Calculated properties

## zinc-blende GaP (space group F-43m)
HSE06+D3 results
high-frequency dielectric constant: 8.79
frequency of the softest optical mode at the Brillouin-zone center: 378 1/cm
ω_max(Γ) with LO–TO splitting: 416 1/cm
expt.: electronic permittivity 9.075 (single crystal)

## trigonal Al₂Ga₄O₉ (space group P3̄c1)
DFT-HSE06 results
high-frequency dielectric constant: 3.56
refraction index: 1.89
Δn: 0.022
normal-incidence reflectance below the band gap: 0.094
αe: 15.3 Å³ per formula unit

## Sr2SiO4 (space group Fddd)
DFT-r2SCAN results
high-frequency dielectric constant: 2.91
lattice contribution to the permittivity ε_latt: 5.31
refraction index: 1.70
Δn: 0.005
normal-incidence reflectance below the band gap: 0.068
αe: 9.80 Å³ per formula unit
expt.: Sr2SiO4 (P21/c): refractive index 1.722 (at 656 nm, least principal value, dispersion immersion method)

## monoclinic SnSiF₆ (space group C2/c)
DFT-HSE06 results
high-frequency dielectric constant: 2.48
refraction index: 1.58
Δn: 0.029
normal-incidence reflectance below the band gap: 0.050
αe: 8.07 Å³ per formula unit

## AgIn2SbO6 (space group R3)
DFT-HSE06 results
high-frequency dielectric constant: 4.15
refraction index: 2.04
Δn: 0.053
normal-incidence reflectance below the band gap: 0.117
αe: 16.0 Å³ per formula unit

## rhombohedral lead zirconate (space group R3̄)
r2SCAN and r2SCAN+rVV10 results
high-frequency dielectric constant: 4.84
lattice contribution to the permittivity ε_latt: 13.3
refraction index: 2.20
Δn: 0.110
normal-incidence reflectance below the band gap: 0.141
αe: 11.0 Å³ per formula unit
expt.: PbZrO3 (Pbam): electronic permittivity 4.8, refractive index 2.16 (at 589 nm, least principal value)

## monoclinic Ga₂Bi₂BaO₇ (space group C2)
DFT-HSE06 results
high-frequency dielectric constant: 3.53
refraction index: 1.88
Δn: 0.159
normal-incidence reflectance below the band gap: 0.093
αe: 23.4 Å³ per formula unit

## trigonal cesium tellurite (space group P321)
r2SCAN and r2SCAN+rVV10 results
high-frequency dielectric constant: 2.88
lattice contribution to the permittivity ε_latt: 4.65
refraction index: 1.70
Δn: 0.037
normal-incidence reflectance below the band gap: 0.067
αe: 14.1 Å³ per formula unit

## tetragonal CuYOS (space group P4/nmm)
DFT-HSE06 results
high-frequency dielectric constant: 5.92
refraction index: 2.43
Δn: 0.180
normal-incidence reflectance below the band gap: 0.174
αe: 8.98 Å³ per formula unit

## β-pentalithium aluminate
DFT-HSE06 results
high-frequency dielectric constant: 2.60
refraction index: 1.61
Δn: 0.027
normal-incidence reflectance below the band gap: 0.055
αe: 7.63 Å³ per formula unit

## trigonal SnGaInF₆ (space group P3m1)
r2SCAN and r2SCAN+rVV10 results
remark: has imaginary modes
high-frequency dielectric constant: 3.16
refraction index: 1.78
Δn: 0.072
normal-incidence reflectance below the band gap: 0.078
αe: 14.0 Å³ per formula unit
highest polar LO phonon frequency: 561 1/cm